NbVRu$_4$Zn$_2$ (P4/mmm, tetragonal), +1% uniaxial strain along [110] / r2SCAN meta-GGA / mean density of states in a window of roughly ±0.2 eV centred on E$_F$ 0.575 states/eV per atom / energy difference ΔE with respect to the unstrained lattice 1.366 meV atom⁻¹ / uniaxial stress (+ tensile, − compressive) 3.074 GPa
HfZrRu2N4 (P3m1) / HSE06+D3(BJ) / mean density of states in a window of roughly ±0.2 eV centred on E$_F$ 0.161 states/eV per atom
Ta$_4$Ga$_3$Al (Pmm2, orthorhombic), +1.5% uniaxial strain along [001], other dimensions held / DFT (PBEsol) / mean density of states in a window of roughly ±0.2 eV centred on E$_F$ 0.241 states/eV per atom / energy difference ΔE with respect to the unstrained lattice 3.259 meV atom⁻¹ / uniaxial stress (+ tensile, − compressive) 4.155 GPa
gold difluoride (Cmce, orthorhombic), +1% uniaxial strain along [001] / vdW-DF2 / mean density of states in a window of roughly ±0.2 eV centred on E$_F$ 0.622 states/eV per atom / energy difference ΔE with respect to the unstrained lattice 0.122 meV atom⁻¹ / uniaxial stress (+ tensile, − compressive) 0.228 GPa
Cu$_2$VS$_4$ (P-42m, tetragonal), +2.4% biaxial strain in the (001) plane / r2SCAN+D3(BJ) / mean density of states in a window of roughly ±0.2 eV centred on E$_F$ 0.766 states/eV per atom / energy difference ΔE with respect to the unstrained lattice 7.656 meV atom⁻¹ / avg. in-plane stress (+ = tension) 2.369 GPa
strontium iron tungstate (Fm-3m, cubic) / DFT (PBEsol) / mean density of states in a window of roughly ±0.2 eV centred on E$_F$ 0.190 states/eV per atom / spin polarisation in the vicinity of the Fermi level -99.99 % / largest atomic spin magnetic moment 3.574 Bohr magnetons; vs measured: Sr2FeWO6 (P21/c): ordered moment = 3.86 μB (for Fe, 10 K, neutron powder diffraction)
CdPbP2 (P-4m2) / DFT-LDA / mean density of states in a window of roughly ±0.2 eV centred on E$_F$ 0.113 states/eV per atom
Ti$_3$HfNb$_2$GeSi$_2$ (Amm2, orthorhombic) / HSE06 hybrid DFT / mean density of states in a window of roughly ±0.2 eV centred on E$_F$ 0.240 states/eV per atom
Ta$_7$Fe (I4/mmm, tetragonal) / vdW-DF2 / mean density of states in a window of roughly ±0.2 eV centred on E$_F$ 1.021 states/eV per atom
VRu$_3$ (I4/mmm, tetragonal), on the lattice of VNi3 / DFT (PBEsol) / mean density of states in a window of roughly ±0.2 eV centred on E$_F$ 0.782 states/eV per atom / mean Fermi speed 5.849 10⁵ m/s
TiNbCu$_4$Al$_2$ (Pmm2, orthorhombic) / GAM / mean density of states in a window of roughly ±0.2 eV centred on E$_F$ 0.791 states/eV per atom
TiTaFeCo (F-43m, cubic) / mBEEF / mean density of states in a window of roughly ±0.2 eV centred on E$_F$ 0.614 states/eV per atom / mean Fermi speed 3.507 10⁵ m/s / spin polarisation in the vicinity of the Fermi level 54.55 % / largest atomic spin magnetic moment 1.410 Bohr magnetons
TaWSe2Te2 (P3m1), -1% biaxial strain in the (0001) plane / DFT-LDA / mean density of states in a window of roughly ±0.2 eV centred on E$_F$ 0.525 states/eV per atom
Ge$_2$S$_2$SeTe (P3m1, trigonal), on the lattice of Sn2S2SeTe / DFT (PBEsol) / mean density of states in a window of roughly ±0.2 eV centred on E$_F$ 0.710 states/eV per atom
CSi$_4$ (R-3m, rhombohedral) / HSE06 hybrid DFT / mean density of states in a window of roughly ±0.2 eV centred on E$_F$ 0.069 states/eV per atom
ScPd2Ga4 (R-3m), +1% uniaxial strain along [11-20] / HSE06 hybrid DFT / mean density of states in a window of roughly ±0.2 eV centred on E$_F$ 0.268 states/eV per atom / energy difference ΔE with respect to the unstrained lattice 0.504 meV atom⁻¹ / uniaxial stress (+ tensile, − compressive) 1.045 GPa